Os (P63/mmc): calculated and measured properties

Cohesive energy. Calculations give 8.41 eV/atom with PBE, 8.6 eV/atom with r2SCAN+rVV10 and 8.12 eV/atom with r2SCAN. In the lab it is 782 kJ/mol, or 8.1 eV per atom (enthalpy of atomization).

C13. Calculations give 247.9 GPa with PBEsol, 249 GPa with LDA, 213.1 GPa with PET-OMat-S (machine-learned potential), 216 GPa with LAK, 236 GPa with r2SCAN, 250 GPa with PBE0, 249 GPa with HSE06, 240 GPa with r2SCAN+rVV10, 241 GPa with AM05, 228 GPa with vdW-DF3-opt2, 261 GPa with HSEsol, 211 GPa with revPBE, 226.3 GPa with PBE and 228 GPa with B3LYP. Experiment gives 217.8 GPa (single crystal, 300 K).

Band gap. Calculations give 0.00 eV with PBE, 0.00 eV with PBEsol+SOC, 0.00 eV with PBEsol, 0.00 eV with revTPSS, 0.00 eV with SCAN, 0.00 eV with PW91, 0.00 eV with LDA+SOC, 0.00 eV with r2SCAN, 0.00 eV with LAK, 0.00 eV with AM05, 0.00 eV with PBE+SOC, 0.00 eV with rev-vdW-DF2, 0.00 eV with LDA and 0.00 eV with vdW-DF-cx. In the lab it is 0 eV (a metal, no gap).

Lattice constant c. Calculations give 4.36 Å with RPBE, 4.289 Å with LDA, 4.392 Å with rVV10, 4.284 Å with HSE06, 4.321 Å with PBE+D3, 4.273 Å with r2SCAN0, 4.279 Å with SCAN, 4.31 Å with PBEsol, 4.348 Å with PBE, 4.264 Å with HSEsol, 4.448 Å with vdW-DF2, 4.336 Å with B3LYP, 4.289 Å with PBE0 and 4.32 Å with r2SCAN. Measurements give 4.319 Å (hcp, 293 K), 4.31 Å, 4.32 Å (299 K) and 4.331 Å (hcp).

Lattice constant a. Calculations give 2.739 Å with r2SCAN, 2.758 Å with BEEF-vdW, 2.735 Å with vdW-DF-cx, 2.761 Å with revPBE, 2.727 Å with PBE0, 2.716 Å with LDA, 2.729 Å with PBEsol, 2.728 Å with revPBE+D3, 2.728 Å with HSE06, 2.764 Å with RPBE, 2.717 Å with SCAN, 2.714 Å with HSEsol, 2.754 Å with PBE and 2.731 Å with r2SCAN+rVV10. Measurements give 2.735 Å (hcp, 298 K), 2.735 Å (hcp), 2.734 Å (hexagonal, 298 K) and 2.74 Å (hcp, 298 K).

C11. Calculations give 624 GPa with BLYP, 813 GPa with revTPSS, 838 GPa with HSE06, 854 GPa with PBE0, 758 GPa with optB86b-vdW, 798.2 GPa with PBEsol, 821 GPa with LDA, 778 GPa with PBE+D3, 800 GPa with revPBE+D3, 808 GPa with r2SCAN+D3, 740 GPa with PBE, 695 GPa with rVV10, 786 GPa with r2SCAN and 759 GPa with vdW-DF3-opt2. Experiment gives 749.5 GPa (single crystal, 300 K).

Grüneisen parameter at 300 K. Calculations give 2.224 with r2SCAN, 2.19 with PBEsol, 2.229 with PBE and 1.534 with PET-OMAD-S (machine-learned potential). In the lab it is 2 (close-packed) and 2.1 (295 K, Grüneisen's first rule).

Transverse speed of sound. Calculations give 3.56 km/s with r2SCAN+D3, 3.511 km/s with r2SCAN, 3.4 km/s with rVV10, 3.57 km/s with revTPSS, 3.54 km/s with LDA, 3.56 km/s with revPBE+D3, 3.57 km/s with MS2, 3.514 km/s with PBEsol, 3.44 km/s with PBE, 3.55 km/s with AM05, 3.41 km/s with RPBE, 3.51 km/s with PBE+D3, 3.46 km/s with rev-vdW-DF2 and 3.42 km/s with BEEF-vdW. Experiment gives 3340 m/s, or 3.34 km/s (hcp).

Bulk modulus. Calculations give 384 GPa with PET-OMAD-S (machine-learned potential), 444.1 GPa with PBEsol, 401 GPa with B3LYP, 422 GPa with PBE+D3, 400 GPa with PBE, 430 GPa with vdW-DF-cx, 416 GPa with vdW-DF3-opt2, 451 GPa with LDA, 386 GPa with BEEF-vdW, 457 GPa with HSE06, 448 GPa with MS2, 431 GPa with r2SCAN, 450 GPa with r2SCANh and 460 GPa with PBE0. Measurements give 390 GPa (polycrystal, pressure derivative fixed at 4, hydrostatic-equivalent angle 54.7 deg, radial X-ray diffraction) and 400 GPa (hcp, approximate value).

Entropy at 300 K. Calculations give 32.91 J/(K mol Os) with PBE, 31.18 J/(K mol Os) with PET-OMAD-S (machine-learned potential), 32.1 J/(K mol Os) with r2SCAN and 31.86 J/(K mol Os) with PBEsol. In the lab it is 32.6 J/(mol K) (standard entropy, hcp, 298 K).